Task: estimate the r2SCAN+SOC result for In$_2$Ga$_3$As$_5$ (space group C2).
Answer: wavenumber of the lowest-lying optical phonon at the Brillouin zone centre (negative if imaginary) 73.31 cm^-1

Task: estimate the r2SCAN meta-GGA result for Mg$_2$Sb (space group Fm$\bar{3}$m).
Answer: wavenumber of the lowest-lying optical phonon at the Brillouin zone centre (negative if imaginary) 167.7 cm^-1

Q: What does PET-OMAD-S (machine-learned potential) give for HfZr3N4 (space group P-6m2)?
A: The wavenumber of the lowest-lying optical phonon at the Brillouin zone centre (negative if imaginary) is 104.0 cm^-1.

Task: estimate the WC result for rock-salt ZrN (ε$_{biax}$ = -1.5% in the (001) plane).
Answer: wavenumber of the lowest-lying optical phonon at the Brillouin zone centre (negative if imaginary) 485.1 cm^-1

Q: What does GGA-PBEsol give for HfZr$_2$CN$_2$ (space group P3m1)?
A: The wavenumber of the lowest-lying optical phonon at the Brillouin zone centre (negative if imaginary) is 125.6 cm^-1, the ρ$_{ab}$ (phonon-limited, 300 K) is 13.70 micro-ohm cm, the e-ph resistivity at room temperature (I ∥ c) is 13.72 micro-ohm cm, the λ is 0.585 and the electron mean free path (EMFP) at room temperature is 6.834 nm.

Task: estimate the PET-OMat-S (machine-learned potential) result for PtGeO$_2$ (space group R$\bar{3}$m).
Answer: wavenumber of the lowest-lying optical phonon at the Brillouin zone centre (negative if imaginary) 90.15 cm^-1

As measured, TiAl (phase not stated) at ambient pressure has a resistivity of 48.5 μΩ cm (fused sample).
Q: What does GGA-PBEsol give for γ-TiAl (space group P4/mmm) (under 8 GPa)?
A: The wavenumber of the lowest-lying optical phonon at the Brillouin zone centre (negative if imaginary) is 294.3 cm^-1, the ρ$_{ab}$ (phonon-limited, 300 K) is 14.77 micro-ohm cm, the e-ph resistivity at room temperature (I ∥ c) is 27.31 micro-ohm cm, the λ is 0.431 and the electron mean free path (EMFP) at room temperature is 5.532 nm.

Q: What does GGA-PBE give for TaMoN$_2$ (space group P$\bar{6}$m2)?
A: The wavenumber of the lowest-lying optical phonon at the Brillouin zone centre (negative if imaginary) is 149.9 cm^-1.

Q: What does Vashishta (force field) give for 2H-SiC (space group P6$_3$mc) (under 6 GPa)?
A: The wavenumber of the lowest-lying optical phonon at the Brillouin zone centre (negative if imaginary) is 262.2 cm^-1.

Q: What does GGA-PBEsol give for CdSnS2 (space group R3m) (on the lattice of CdZnS2)?
A: The wavenumber of the lowest-lying optical phonon at the Brillouin zone centre (negative if imaginary) is 43.32 cm^-1.

Q: What does r2SCAN meta-GGA give for NbTi3N4 (space group P4/mmm)?
A: The wavenumber of the lowest-lying optical phonon at the Brillouin zone centre (negative if imaginary) is 152.8 cm^-1.

Task: estimate the GGA-PBEsol result for fluorite-type AuAl$_2$.
Answer: wavenumber of the lowest-lying optical phonon at the Brillouin zone centre (negative if imaginary) 228.6 cm^-1, λ 0.331 and electron mean free path (EMFP) at room temperature 18.60 nm

Task: estimate the GGA-PBEsol result for Hf$_3$ZrO$_8$ (space group Amm2).
Answer: wavenumber of the lowest-lying optical phonon at the Brillouin zone centre (negative if imaginary) 87.82 cm^-1 and mean electronic dielectric constant ε$_∞$ 5.250

Q: What does AM05 give for CaAu$_2$In (space group Fm$\bar{3}$m)?
A: The wavenumber of the lowest-lying optical phonon at the Brillouin zone centre (negative if imaginary) is 57.64 cm^-1.

Task: estimate the GGA-PBE result for TeMoO$_6$ (space group P4mm) (using the WMoO$_6$ cell parameters) (remark: doubtful).
Answer: wavenumber of the lowest-lying optical phonon at the Brillouin zone centre (negative if imaginary) -122.8 cm^-1

Task: estimate the GGA-PBE result for ScAlN$_2$ (space group P$\bar{4}$m2).
Answer: wavenumber of the lowest-lying optical phonon at the Brillouin zone centre (negative if imaginary) 269.9 cm^-1

When unstrained NiSi3P4 (I-42m) is measured, the thermal conductivity is 10 W/(m K) (polycrystal, 300 K, PPMS thermal transport option).
Task: estimate the GGA-PBEsol result for NiSi$_3$P$_4$ (space group I$\bar{4}$2m) (ε$_{biax}$ = +2% in the (001) plane).
Answer: wavenumber of the lowest-lying optical phonon at the Brillouin zone centre (negative if imaginary) 129.7 cm^-1, directionally averaged lattice thermal conductivity κ$_L$ at room temperature 34.02 W m⁻¹ K⁻¹, basal-plane (⊥ c) lattice thermal conductivity at room temperature 35.79 W m⁻¹ K⁻¹, κ$_L$ along the c axis at room temperature 30.49 W m⁻¹ K⁻¹ and mean κ$_{lat}$ of the monoisotopic crystal at room temperature 35.19 W m⁻¹ K⁻¹

Q: What does PET-MAD-S 1.6 (machine-learned potential) give for TiZr2NbN4 (space group P-6m2)?
A: The wavenumber of the lowest-lying optical phonon at the Brillouin zone centre (negative if imaginary) is 117.5 cm^-1.

Task: estimate the GGA-PBEsol result for HfTiC (space group Cmmm).
Answer: wavenumber of the lowest-lying optical phonon at the Brillouin zone centre (negative if imaginary) 68.71 cm^-1, λ 0.310 and electron mean free path (EMFP) at room temperature 5.648 nm

Task: estimate the GGA-PBE result for TaP (space group I4$_1$md).
Answer: wavenumber of the lowest-lying optical phonon at the Brillouin zone centre (negative if imaginary) 137.1 cm^-1

Task: estimate the PET-MAD-S 1.6 (machine-learned potential) result for AuPdIn (space group F$\bar{4}$3m).
Answer: wavenumber of the lowest-lying optical phonon at the Brillouin zone centre (negative if imaginary) 110.2 cm^-1

Q: What does GGA-PBEsol give for hexagonal La$_2$O$_3$ (-1% strain applied along the [11$\bar{2}$0] axis)?
A: The wavenumber of the lowest-lying optical phonon at the Brillouin zone centre (negative if imaginary) is 103.6 cm^-1, the directionally averaged lattice thermal conductivity κ$_L$ at room temperature is 3.796 W m⁻¹ K⁻¹, the basal-plane (⊥ c) lattice thermal conductivity at room temperature is 3.863 W m⁻¹ K⁻¹, the κ$_L$ along the c axis at room temperature is 3.662 W m⁻¹ K⁻¹ and the mean κ$_{lat}$ of the monoisotopic crystal at room temperature is 3.797 W m⁻¹ K⁻¹.

Task: estimate the GGA-PBEsol result for Al$_3$P$_2$N (space group Imm2).
Answer: wavenumber of the lowest-lying optical phonon at the Brillouin zone centre (negative if imaginary) 134.7 cm^-1, directionally averaged lattice thermal conductivity κ$_L$ at room temperature 41.82 W m⁻¹ K⁻¹ and mean κ$_{lat}$ of the monoisotopic crystal at room temperature 41.83 W m⁻¹ K⁻¹

Q: What does r2SCAN meta-GGA give for TaTiC (space group P3m1)?
A: The wavenumber of the lowest-lying optical phonon at the Brillouin zone centre (negative if imaginary) is 162.2 cm^-1.